{"compound": "B2Fe5SiTi2", "space_group": "P4/mbm, no. 127", "method": "DFT-r2SCAN", "Fermi-level density of states [per eV per atom]": 0.32}
{"compound": "defect chalcopyrite CdGa2S4", "space_group": "I-4", "method": "DFT-r2SCAN", "remark": "signs depend on the cell's orientation", "nonlinear optical coefficient d14 [pm/V]": 16.3, "nonlinear optical coefficient d31 [pm/V]": -2.51}
{"compound": "B9MgN", "space_group": "R-3m, no. 166", "system": "(01-12) face, top layer Mg (out of MgN), then N (out of MgN) and B", "method": "DFT-r2SCAN", "tensile surface stress τ averaged over in-plane directions [N/m]": -2.6}
{"compound": "Hf2Pd5Rh", "space_group": "Pbam, no. 55", "method": "DFT-r2SCAN", "spectral reflectance R(λ) at 450 nm [%]": 62, "spectral reflectance R(λ) at 550 nm [%]": 59, "spectral reflectance R(λ) at 633 nm [%]": 55, "spectral reflectance R(λ) at 650 nm [%]": 54}
{"compound": "YRhTeO6", "space_group": "P-31c", "method": "DFT-HSE06", "optical dielectric constant": 4.22, "real part of the refractive index": 2.06, "optical anisotropy Δn": 0.252, "reflectance R (hν < Eg)": 0.119, "electronic part of the polarisability (αel) [Å³ per formula unit]": 14.0}
{"compound": "Y2AlS", "space_group": "Cmcm", "method": "DFT-r2SCAN", "volume-normalized absorption cross section of a small nanosphere in water (400–700 nm) [μm²/μm³]": 30, "volume-normalized absorption cross section of a small nanosphere in water (700–1350 nm) [μm²/μm³]": 8.5}
{"compound": "Sc3Ir4Si4", "space_group": "Immm", "method": "DFT-r2SCAN", "CIE 1976 lightness": 73, "colour parameter a*": 3, "b* (CIELAB color)": 0.00, "colour coordinate C* (CIELAB)": 3}
{"compound": "CoFe2Zr3", "space_group": "P4/mmm, no. 123", "method": "DFT-r2SCAN", "imaginary part of the interband dielectric function at 0.5 eV": 32, "imaginary part of the interband dielectric function at 0.75 eV": 19, "imaginary part of the interband dielectric function at 1 eV": 17, "imaginary part of the interband dielectric function at 1.25 eV": 17, "imaginary part of the interband dielectric function at 1.5 eV": 19, "imaginary part of the interband dielectric function at 2 eV": 22}
{"compound": "AgPSi", "space_group": "R3m, no. 160", "method": "DFT-r2SCAN", "Si–P nearest-neighbor distance [Å]": 2.27, "Ag–Si nearest-neighbor distance [Å]": 2.42}
{"compound": "Ca3AlP3", "space_group": "Pnma", "system": "C on P's site, site 4c at 0.04 0.25 0.35", "method": "r²SCAN with HSE06 band edges", "remark": "further charges may be stable", "E(0/1-) - E_VBM [eV]": 0.26, "E_CBM - E(0/1-) [eV]": 1.30}
{"compound": "Te4Ti5", "space_group": "I4/m, no. 87", "system": "under uniaxial strain of -3% in the [110] direction", "method": "PET-MAD-S 1.6 (machine-learned potential)", "cell volume per atom [Å³ per atom]": 21.5, "experiment": "unstrained Te4Ti5 (I4/m): volume 21.65 Å³/atom (diffraction)"}
{"compound": "ClK4O12", "space_group": "Im-3, no. 204", "method": "DFT-r2SCAN", "Nv at 300 K [cm^-3]": 2.6e+20, "energy separation to the next valence band of the same spin [eV]": 0.00, "energy separation between the spin-up and spin-down valence-band maxima [eV]": 0.01}
{"compound": "Ag2GeS4Zn", "space_group": "Pc, no. 7", "method": "DFT-r2SCAN", "cell volume per atom [Å³ per atom]": 21.6}
{"compound": "C9H6O", "space_group": "P2_12_12_1, no. 19", "method": "r²SCAN+rVV10", "mean Bader charge on carbon atoms [e]": 0.06, "mean Bader charge on oxygen atoms [e]": -1.19}
{"compound": "CuRuO4", "space_group": "Pnc2", "method": "r²SCAN+U", "plasma energy [eV]": 1.66, "root-mean-square Fermi velocity [×10⁵ m/s]": 1.67, "ρ0 × λ [×10⁻¹⁶ Ω m²]": 32.7, "minimum unscreened plasma frequency [eV]": 0.80, "max. plasma freq. [eV]": 2.27, "best-axis ρλ [×10⁻¹⁶ Ω m²]": 18.4}
{"compound": "LiNa3O5W", "space_group": "P-1, no. 2", "method": "DFT-r2SCAN", "valence-band separation Ev1 − Ev2 [eV]": 0.00}